DFT results

- tetragonal HgCdTe2(001) [zincblende (100)] with a rock-salt MgO(100) overlayer: r2SCAN+rVV10 work of separation per unit area 0.304 J m-2, minimum atom–atom distance between film and substrate 3.30 Å, interface dipole -0.0716 eV
- monoclinic Li2In2GeS6 (space group Cc, #9): r²SCAN (remark: signs depend on the cell's orientation) 11 component of the linear electro-optic tensor r -1.60 pm/V, 53 component of the linear electro-optic tensor r 1.28 pm/V, 31 component of the linear electro-optic tensor r 0.92 pm/V, 33 component of the linear electro-optic tensor r 0.73 pm/V, 51 component of the linear electro-optic tensor r -0.71 pm/V, 23 component of the linear electro-optic tensor r -0.69 pm/V
- monoclinic SnGeSe2 (space group P21/m, #11): r2SCAN+rVV10 electron effective mass m* 0.34 m_0
- tetragonal lanthanum vanadate: PET-OMAD-S (machine-learned potential) bulk modulus B 60 GPa; vs measured: LaVO4 (I41/amd): bulk modulus 93 GPa (nanostructure, high-pressure XRD)
- monoclinic Li3Zn2SbO6 (space group C2/m, #12), Zn_Sb defect, in the growth environment that most promotes this defect: r2SCAN with HSE06 band edges (remark: further charges may be stable) formation energy (E_F = E_g/2) 1.94 eV
- C36 ScFe2: r²SCAN electronic DOS at the Fermi energy 0.60 per eV per atom
- tetragonal Cd4OF6 (space group P42/nmc, #137): r²SCAN elastic constant C11 146 GPa, elastic constant C12 91.2 GPa, elastic constant C13 81.9 GPa, elastic constant C33 154 GPa, elastic constant C44 32.0 GPa, elastic constant C66 36.9 GPa
- Ta4SnGeC2 (space group P-6m2): r²SCAN distance between the nearest tantalum and carbon atoms 2.19 Å, distance between the nearest tantalum and germanium atoms 2.69 Å, distance between the nearest tantalum and tin atoms 2.95 Å
- orthorhombic Mo2InGaO8 (space group Imm2, #44), P = 7.5 GPa: r²SCAN volume 11 A^3/atom
- tetragonal platinum monoboride (space group I4/mmm, #139): r²SCAN main component V_zz of the EFG tensor at B -1.73 ×10²¹ V/m², B-site field-gradient asymmetry parameter 0.00, magnitude of C_Q(B) 1.70 MHz, max. NQR freq. (B) 0.850 MHz
- β-LiPb: PBEsol density of states within about 0.4 eV of the Fermi energy 0.349 states/eV per atom
- La2Ni3CuGa4 (space group P-4m2): r²SCAN formation enthalpy -0.5 eV/atom
- NiRh2Pt (space group I-4m2): r²SCAN main component V_zz of the EFG tensor at Ni -1.61 ×10²¹ V/m², Ni-site field-gradient asymmetry parameter 0.00, magnitude of C_Q(Ni) 6.31 MHz, max. NQR freq. (Ni) 3.15 MHz
- orthorhombic NiRhB (space group Fdd2, #43): r²SCAN main component V_zz of the EFG tensor at Ni 0.97 ×10²¹ V/m², Ni-site field-gradient asymmetry parameter 0.92, magnitude of C_Q(Ni) 3.78 MHz, max. NQR freq. (Ni) 2.14 MHz, main component V_zz of the EFG tensor at Rh -5.89 ×10²¹ V/m², Rh-site field-gradient asymmetry parameter 0.58
- monoclinic CoI3 (space group C2/m, #12), -1.6% uniaxial deformation along [010]: r2SCAN+rVV10 (remark: doubtful) electron effective mass m* 1.27 m_0
- orthorhombic Sc2SeS2 (space group Immm, #71), Vac_Se defect, in the growth environment that most promotes this defect: r2SCAN with HSE06 band edges (remark: further charges may be stable) formation energy in the +2 charge state with the Fermi level at the valence band maximum -0.87 eV, formation energy in the +1 charge state with the Fermi level at the valence band maximum 1.03 eV